Calculated properties

With r²SCAN, we obtain for Th3Ge2 [P4/mbm] a N(E_F) of 0.82 per eV per atom.
Calculations on BaMg10Au2 [Fmmm] with r²SCAN yield an EFG V_zz (Ba) of 3.06 ×10²¹ V/m², an EFG asymmetry parameter η at the Ba site of 0.24, a magnitude of C_Q(Ba) of 17.5 MHz and a max. NQR freq. (Ba) of 8.81 MHz.
With r²SCAN, we obtain for Ca2PtGa7 [P-4m2] a Ca 3d PDOS at E_F (states/eV/Ca atom) of 0.23, a Pt 5d PDOS at E_F (states/eV/Pt atom) of 0.28, a Ga 4s PDOS at E_F (states/eV/Ga atom) of 0.050 and a Ga 4p PDOS at E_F (states/eV/Ga atom) of 0.23.
With r2SCAN+rVV10, we obtain for AuSb2H4F16 [P-1] a mean atomic volume of 11.9 Å³ per atom. When it is measured, the volume is 12.93 Å³/atom (diffraction).
With r2SCAN+U, we obtain for BaBe2MnCl8 [R-3] a ΔH_f of -1.94 eV/atom.
With r²SCAN, we obtain for Y4MgIr [F-43m] an optical dielectric constant (real part, 633 nm) of 0.38 and an imaginary permittivity ε″ at 633 nm of 19.
Calculations on monoclinic Ga2S3 with OFR2 yield a ΔH_f of -0.73 eV/atom. Measurements on it find a formation enthalpy of -122.8 kcal/mol (298 K).
Calculations on Sc2CoSn2 [Ibam] with r²SCAN yield an occupation n_5p per Sn atom of 3.1 and a tin 5p band centre (filled states only, Fermi level at zero) of -2.56 eV.
With r2SCAN+rVV10, we obtain for Ga2SiTe [I-42d] (T = 600 K) a frequency below which phonons contribute 50% of κ_L in 100 nm grains of 55 cm^-1 and a frequency below which phonons contribute 90% of κ_L in 100 nm grains of 120 cm^-1.
Calculations on W2P3 [P-6m2] with GW (G0W0 from PBEsol) yield an electronic density of states near the Fermi level (within about 0.2 eV) of 0.228 states/eV per atom.
With r²SCAN, we obtain for cubic Laves phase LuCo2 [Fd-3m] a magnetic moment of 0.73 μ_B/atom.
Calculations on the N_O–Hf_Al pair in rhombohedral LaAlO3 with PBE0 (remark: Hf_Al–N_O(+5) is lower with its parts further apart; Hf_Al–N_O(+5) may not be converged) yield an association energy for (Hf_Al–N_O)^••••• formed from Hf_Al^• + N_O^•••• (energy cost of separating the pair) of -0.89 eV.
With r²SCAN, we obtain for TlY2PuO8 [Cmmm] an occupation n_6d per Pu atom of 1.6, a plutonium 6d band centre (filled states only, valence band top at zero) of -3.37 eV, an occupation n_5f per Pu atom of 4.7, a plutonium 5f band centre (filled states only, valence band top at zero) of -1.79 eV, an occupation n_2p per O atom of 4.7 and an oxygen 2p band centre (filled states only, valence band top at zero) of -1.98 eV.
With r²SCAN, we obtain for cubic antiperovskite Sr3AsN a shear modulus of 43 GPa and a Young's modulus (Y) of 101 GPa.
With DFT-LDA, we obtain for the (11-20) surface of YScAsTe [R3m] (6.0 Å film) a computed electronic band gap of 0.00 eV.
Calculations on Sr2MnRuO6 [I4/m] (double counting: following, bands: pbesol, kelvin: 300) with PBEsol+DMFT at 300 K (remark: sensitive to the assumed scattering) yield a S²σ (paramagnetic, DMFT, T = 300 K) of 2.8 μW/(cm K²).